First-principles data

Calculations on YZr$_2$N$_3$ (#164) (temperature: 300) with self-consistent phonons (a learned potential corrected by r2SCAN, on DFT's structure as the potential relaxed it when warm) yield a vibrational entropy at 300 K by SCPH in a potential corrected to r2SCAN of 115.2 J/(mol K), a temperature from which it is stable by SCPH in a potential corrected to r2SCAN of 0.0 K and an anharmonicity σ, without zero-point motion, at 300 K by SCPH in a potential corrected to r2SCAN of 0.14.
With r2SCAN, we obtain for Y$_3$Ag$_2$Ga$_4$ (#12) an energy above hull of 24 meV/atom, a cohesive energy of 3.89 eV/atom, a states at Fermi level of 0.41 per eV per atom, an unenhanced Sommerfeld coefficient of 8.64 mJ/(mol K²) and a density of 6.75 g/cm³.
Calculations on MgNbZn2 (P4/mmm) with PBEsol+DMFT yield an electronic heat capacity coefficient γ of 2.956 mJ/(mol K²).
Calculations on Sc2Mn3Al (R-3m) with PBEsol+DMFT yield an electronic heat capacity coefficient γ of 20.130 mJ/(mol K²).
With r2SCAN, we obtain for pseudocubic Si3P4 (P-43m) an isochoric heat capacity (50 K) of 17.5 J/(mol K), an isochoric heat capacity (100 K) of 56.7 J/(mol K), an isochoric heat capacity (200 K) of 114.8 J/(mol K), an isochoric heat capacity (298 K) of 141.4 J/(mol K), an isochoric heat capacity (600 K) of 165.2 J/(mol K) and an isochoric heat capacity (1000 K) of 170.8 J/(mol K).
With PBEsol+DMFT, we obtain for RuRh4Ni5 (P3m1) an electronic heat capacity coefficient γ of 70.40 mJ/(mol K²).
Calculations on rock-salt YP (Fm-3m) with r2SCAN yield a vibrational entropy (50 K) of 3.2 J/(mol K), a vibrational entropy (100 K) of 15.0 J/(mol K), a vibrational entropy (200 K) of 39.0 J/(mol K), a vibrational entropy (298 K) of 56.4 J/(mol K), a vibrational entropy (600 K) of 89.6 J/(mol K) and a vibrational entropy (1000 K) of 114.8 J/(mol K).
Calculations on Pt9Zn2Ga (P4/mmm) with r2SCAN yield an energy above hull of 11 meV/atom, a cohesive energy of 5.13 eV/atom, a states at Fermi level of 0.77 per eV per atom, an unenhanced Sommerfeld coefficient of 21.8 mJ/(mol K²), a density of 18.26 g/cm³ and a formation energy with spin-orbit coupling of -0.362 eV/atom.
Calculations on Fr$_2$SrV$_4$O$_{12}$ (#123) with r2SCAN+U yield a vibrational entropy (50 K) of 72 J/(mol K), a vibrational entropy (100 K) of 180 J/(mol K), a vibrational entropy (200 K) of 359 J/(mol K), a vibrational entropy (298 K) of 492 J/(mol K), a vibrational entropy (600 K) of 771 J/(mol K) and a vibrational entropy (1000 K) of 999 J/(mol K).
Calculations on FeNi12Zn3 (P4/mmm) with r2SCAN yield an energy above hull of 14 meV/atom, a cohesive energy of 4.17 eV/atom, a states at Fermi level of 0.64 per eV per atom, an unenhanced Sommerfeld coefficient of 24.3 mJ/(mol K²) and a density of 9.05 g/cm³.
Calculations on Sc5InAl2 (I4/mcm) with r2SCAN yield an energy above hull of 46 meV/atom, a cohesive energy of 4.11 eV/atom, a states at Fermi level of 0.71 per eV per atom, an unenhanced Sommerfeld coefficient of 13.36 mJ/(mol K²) and a density of 3.64 g/cm³.
With r2SCAN+U+rVV10, we obtain for Rb$_2$Cu$_3$PaCl$_{12}$ (#12) an energy above hull of 59 meV/atom, a states at Fermi level of 0.07 per eV per atom, an unenhanced Sommerfeld coefficient of 3.1 mJ/(mol K²), a density of 3.28 g/cm³ and a formation energy with spin-orbit coupling of -1.511 eV/atom.
Calculations on rhombohedral Al$_4$C$_3$ with r2SCAN yield a volume at 300 K of 11.59 Å³/atom, a density at 300 K of 2.95 g/cm³, a static bulk modulus of 171 GPa, a bulk modulus at 0 K of 166 GPa, a bulk modulus at 300 K of 165 GPa and a heat capacity at constant pressure at 300 K of 116.2 J/(mol K). When it is measured, the volume is 11.42 Å³/atom (diffraction), the density is 3 g/cm³ (X-ray density, X-ray diffraction), the bulk modulus is 233 GPa and the heat capacity is 27.91 cal/(mol K) (298 K).
With PBEsol+DMFT, we obtain for Zr$_2$MoPd (#123) an electronic heat capacity coefficient γ of 6.604 mJ/(mol K²).
Calculations on NiAs-type IrSn (#194) with PET-OMAD-S (machine-learned potential) yield a lowest optical phonon at the zone centre (negative if imaginary) of 107.0 cm⁻¹, a mean linear thermal expansion coefficient at 300 K of 8.196 10⁻⁶/K, a thermal expansion coefficient across the c axis at 300 K of 8.516 10⁻⁶/K, a thermal expansion coefficient along the c axis at 300 K of 7.554 10⁻⁶/K, a mean Grüneisen parameter at 300 K of 1.923 and a heat capacity at constant pressure at 300 K of 48.80 J/(mol K).
With PBEsol+DMFT, we obtain for SrCoCuZn (#160) an electronic heat capacity coefficient γ of 10.660 mJ/(mol K²).
Calculations on LaCo$_2$Ga$_5$ (#71) with PBEsol+DMFT yield an electronic heat capacity coefficient γ of 12.904 mJ/(mol K²).
Calculations on ZrSnS$_3$ (#62) with r2SCAN+rVV10 yield an isochoric heat capacity (50 K) of 34.0 J/(mol K), an isochoric heat capacity (100 K) of 69.5 J/(mol K), an isochoric heat capacity (200 K) of 104.0 J/(mol K), an isochoric heat capacity (298 K) of 114.5 J/(mol K), an isochoric heat capacity (600 K) of 122.0 J/(mol K) and an isochoric heat capacity (1000 K) of 123.5 J/(mol K).
Calculations on amorphous Pb46Bi39W15 oxide with r2SCAN+rVV10 (remark: a learned potential made the glass) yield a vibrational entropy at 300 K of 3.68 k_B per atom and a zero-point energy of 50.7 meV/atom.
Calculations on La$_3$CoC$_4$ (#2) with PBEsol+DMFT yield an electronic heat capacity coefficient γ of 3.568 mJ/(mol K²).
Calculations on TiAu5 (Cmmm) (at 5 GPa) with PBEsol+DMFT yield an electronic heat capacity coefficient γ of 19.674 mJ/(mol K²).
With r2SCAN, we obtain for Sc2Te (Pnma) an isochoric heat capacity (50 K) of 21.6 J/(mol K), an isochoric heat capacity (100 K) of 48.9 J/(mol K), an isochoric heat capacity (200 K) of 66.6 J/(mol K), an isochoric heat capacity (298 K) of 70.8 J/(mol K), an isochoric heat capacity (600 K) of 73.8 J/(mol K) and an isochoric heat capacity (1000 K) of 74.4 J/(mol K).
With PBEsol+DMFT, we obtain for TiAg (#51) an electronic heat capacity coefficient γ of 12.804 mJ/(mol K²).
With r2SCAN+U+rVV10, we obtain for CrF$_5$ (#57) a vibrational entropy (50 K) of 18.0 J/(mol K), a vibrational entropy (100 K) of 46.8 J/(mol K), a vibrational entropy (200 K) of 99.6 J/(mol K), a vibrational entropy (298 K) of 141.6 J/(mol K), a vibrational entropy (600 K) of 231.0 J/(mol K) and a vibrational entropy (1000 K) of 303.6 J/(mol K).
With r2SCAN, we obtain for NaLi$_4$Cu$_3$F$_{12}$ (#204) an energy above hull of 27 meV/atom, a cohesive energy of 3.93 eV/atom, a states at Fermi level of 0.76 per eV per atom, an unenhanced Sommerfeld coefficient of 36.0 mJ/(mol K²) and a density of 3.92 g/cm³.
With r2SCAN, we obtain for Y2Ni4InSn3 (P-4m2) an energy above hull of 35 meV/atom, a cohesive energy of 4.39 eV/atom, a states at Fermi level of 0.60 per eV per atom, an unenhanced Sommerfeld coefficient of 14.1 mJ/(mol K²), a density of 7.69 g/cm³ and a formation energy with spin-orbit coupling of -0.487 eV/atom.
Calculations on Cu$_3$Au$_4$Zn (#139) with r2SCAN yield an energy above hull of 1 meV/atom, a cohesive energy of 3.46 eV/atom, a states at Fermi level of 0.28 per eV per atom, an unenhanced Sommerfeld coefficient of 5.36 mJ/(mol K²), a density of 14.66 g/cm³ and a formation energy with spin-orbit coupling of -0.115 eV/atom.
With PBEsol+DMFT, we obtain for Co$_2$NiCu (#119) an electronic heat capacity coefficient γ of 104.68 mJ/(mol K²).
Calculations on Rb3NaNi2Cl9 (P-3m1) with r2SCAN+U+rVV10 yield an energy above hull of 65 meV/atom, a states at Fermi level of 0.23 per eV per atom, an unenhanced Sommerfeld coefficient of 8.1 mJ/(mol K²) and a density of 3.28 g/cm³.
Calculations on HfTi$_2$B$_6$ (#166) (element: Hf) with r2SCAN+rVV10, harmonic, at constant volume yield a harmonic heat capacity at 298 K by r2SCAN of 135.0 J/(mol K).
Calculations on non-crystalline Al$_{0.54}$Y$_{0.24}$Si$_{0.17}$B$_{0.05}$O$_{1.58}$ with r2SCAN+rVV10 (remark: a learned potential made the glass) yield a vibrational entropy at 300 K of 1.83 k_B per atom and a zero-point energy of 88.5 meV/atom.
With r2SCAN, we obtain for LaMgCo$_2$ (#38) an energy above hull of 174 meV/atom, a cohesive energy of 3.67 eV/atom, a states at Fermi level of 0.32 per eV per atom, an unenhanced Sommerfeld coefficient of 3.04 mJ/(mol K²) and a density of 5.80 g/cm³.